Computed values

* KBaZnF$_{6}$ in P312: r2SCAN meta-GGA energy above hull 116 meV/atom, cohesive energy 3.94 eV/atom, states at Fermi level 0.65 per eV per atom, unenhanced Sommerfeld coefficient 13.77 mJ/(mol K²), density 3.68 g/cm³
* Y3P2Se in I4/mmm: r2SCAN meta-GGA energy above hull 23 meV/atom, cohesive energy 5.60 eV/atom, states at Fermi level 0.25 per eV per atom, unenhanced Sommerfeld coefficient 3.54 mJ/(mol K²), density 4.87 g/cm³
* Sn$_{2}$PSe in R$\bar{3}$m: r2SCAN meta-GGA energy above hull 87 meV/atom, cohesive energy 3.28 eV/atom, states at Fermi level 0.45 per eV per atom, unenhanced Sommerfeld coefficient 4.28 mJ/(mol K²), density 6.02 g/cm³, formation energy with spin-orbit coupling -0.158 eV/atom
* Mg$_{3}$VIr$_{4}$ in P4/mmm: r2SCAN meta-GGA energy above hull 74 meV/atom, cohesive energy 5.22 eV/atom, states at Fermi level 0.54 per eV per atom, unenhanced Sommerfeld coefficient 10.24 mJ/(mol K²), density 12.83 g/cm³, formation energy with spin-orbit coupling -0.411 eV/atom
* Sr2Au3AlSn4 in P-4m2: r2SCAN meta-GGA energy above hull 41 meV/atom, cohesive energy 3.59 eV/atom, states at Fermi level 0.25 per eV per atom, unenhanced Sommerfeld coefficient 5.8 mJ/(mol K²), density 8.47 g/cm³, formation energy with spin-orbit coupling -0.553 eV/atom
* Hf$_{6}$Sn$_{2}$B in P$\bar{6}$2m: r2SCAN meta-GGA energy above hull 0.0 meV/atom, cohesive energy 6.11 eV/atom, states at Fermi level 0.41 per eV per atom, unenhanced Sommerfeld coefficient 8.82 mJ/(mol K²), density 12.22 g/cm³, formation energy with spin-orbit coupling -0.456 eV/atom
* NiRh$_{3}$Ga$_{2}$ in P$\bar{3}$m1: r2SCAN meta-GGA energy above hull 0.0 meV/atom, cohesive energy 4.98 eV/atom, states at Fermi level 0.35 per eV per atom, unenhanced Sommerfeld coefficient 5.04 mJ/(mol K²), density 10.67 g/cm³
* Eu$_{3}$U$_{2}$O$_{10}$ in C2/m: r2SCAN meta-GGA energy above hull 6 meV/atom, cohesive energy 6.50 eV/atom, states at Fermi level 0.73 per eV per atom, unenhanced Sommerfeld coefficient 25.8 mJ/(mol K²), density 9.21 g/cm³, formation energy with spin-orbit coupling -3.483 eV/atom
* CaZn$_{3}$Sb$_{3}$ in P6$_{3}$/m: r2SCAN+rVV10 energy above hull 142 meV/atom, cohesive energy 2.50 eV/atom, states at Fermi level 0.41 per eV per atom, unenhanced Sommerfeld coefficient 6.79 mJ/(mol K²), density 4.93 g/cm³, formation energy with spin-orbit coupling -0.273 eV/atom
* Y2AlS in Cmcm: r2SCAN meta-GGA energy above hull 2 meV/atom, cohesive energy 5.08 eV/atom, states at Fermi level 0.51 per eV per atom, unenhanced Sommerfeld coefficient 4.76 mJ/(mol K²), density 4.26 g/cm³
* IrIn3 in Pnma: r2SCAN meta-GGA energy above hull 0.0 meV/atom, cohesive energy 3.85 eV/atom, states at Fermi level 0.37 per eV per atom, unenhanced Sommerfeld coefficient 3.48 mJ/(mol K²), density 10.66 g/cm³, formation energy with spin-orbit coupling -0.263 eV/atom
* CaScPt$_{2}$Zn$_{2}$ in P$\bar{3}$m1: r2SCAN meta-GGA energy above hull 76 meV/atom, cohesive energy 4.27 eV/atom, states at Fermi level 0.67 per eV per atom, unenhanced Sommerfeld coefficient 9.54 mJ/(mol K²), density 8.74 g/cm³, formation energy with spin-orbit coupling -0.843 eV/atom
* HfRhAl in Pnma: r2SCAN meta-GGA energy above hull 50 meV/atom, cohesive energy 5.99 eV/atom, states at Fermi level 0.37 per eV per atom, unenhanced Sommerfeld coefficient 2.58 mJ/(mol K²), density 10.15 g/cm³, formation energy with spin-orbit coupling -0.864 eV/atom
* Ti$_{2}$FeIn in P4/mmm: r2SCAN meta-GGA energy above hull 20 meV/atom, cohesive energy 4.33 eV/atom, states at Fermi level 0.57 per eV per atom, unenhanced Sommerfeld coefficient 5.40 mJ/(mol K²), density 6.72 g/cm³
* TaNbNi in Fmmm: r2SCAN meta-GGA energy above hull 0.0 meV/atom, cohesive energy 6.56 eV/atom, states at Fermi level 1.03 per eV per atom, unenhanced Sommerfeld coefficient 7.26 mJ/(mol K²), density 11.86 g/cm³, formation energy with spin-orbit coupling -0.215 eV/atom
* CoPt in Cmcm: r2SCAN meta-GGA energy above hull 24 meV/atom, cohesive energy 5.32 eV/atom, states at Fermi level 0.61 per eV per atom, unenhanced Sommerfeld coefficient 2.86 mJ/(mol K²), density 15.83 g/cm³, formation energy with spin-orbit coupling -0.101 eV/atom [expt.: CoPt (P4/mmm): formation enthalpy -25 kJ/mol (thermochemical compilation); CoPt (phase not stated): density 15.7 g/cm³ (X-ray density)]
* Sc$_{6}$Pt$_{5}$Ga in P2/m: r2SCAN meta-GGA energy above hull 24 meV/atom, cohesive energy 5.82 eV/atom, states at Fermi level 0.55 per eV per atom, unenhanced Sommerfeld coefficient 15.6 mJ/(mol K²), density 10.15 g/cm³, formation energy with spin-orbit coupling -1.183 eV/atom
* Y$_{6}$SnGe$_{2}$S$_{3}$ in C2/m: r2SCAN meta-GGA energy above hull 72 meV/atom, cohesive energy 5.34 eV/atom, states at Fermi level 0.22 per eV per atom, unenhanced Sommerfeld coefficient 6.4 mJ/(mol K²), density 5.08 g/cm³, formation energy with spin-orbit coupling -1.622 eV/atom
* TiPtGa$_{2}$ in P4/mmm: r2SCAN meta-GGA energy above hull 78 meV/atom, cohesive energy 4.67 eV/atom, states at Fermi level 0.47 per eV per atom, unenhanced Sommerfeld coefficient 4.40 mJ/(mol K²), density 10.52 g/cm³, formation energy with spin-orbit coupling -0.644 eV/atom
* ZnAl$_{14}$Si in Amm2: r2SCAN meta-GGA energy above hull 62 meV/atom, cohesive energy 3.46 eV/atom, states at Fermi level 0.37 per eV per atom, unenhanced Sommerfeld coefficient 13.9 mJ/(mol K²), density 3.11 g/cm³
* NdIr3 in R-3m: r2SCAN meta-GGA (remark: 4f levels left out) energy above hull 0.0 meV/atom, states at Fermi level 0.84 per eV per atom, unenhanced Sommerfeld coefficient 7.88 mJ/(mol K²), density 16.47 g/cm³, formation energy with spin-orbit coupling -0.603 eV/atom
* Mg$_{4}$Pd$_{15}$Te in P4/mmm: r2SCAN meta-GGA energy above hull 35 meV/atom, cohesive energy 3.94 eV/atom, states at Fermi level 0.82 per eV per atom, unenhanced Sommerfeld coefficient 38.6 mJ/(mol K²), density 9.77 g/cm³, formation energy with spin-orbit coupling -0.409 eV/atom
* Ba4MgZn3 in P4/mmm: r2SCAN meta-GGA energy above hull 52 meV/atom, cohesive energy 1.90 eV/atom, states at Fermi level 0.71 per eV per atom, unenhanced Sommerfeld coefficient 13.44 mJ/(mol K²), density 4.46 g/cm³
* Pd$_{6}$Zn$_{5}$Sb in Cmmm: r2SCAN meta-GGA energy above hull 64 meV/atom, cohesive energy 3.38 eV/atom, states at Fermi level 0.36 per eV per atom, unenhanced Sommerfeld coefficient 10.1 mJ/(mol K²), density 10.21 g/cm³, formation energy with spin-orbit coupling -0.500 eV/atom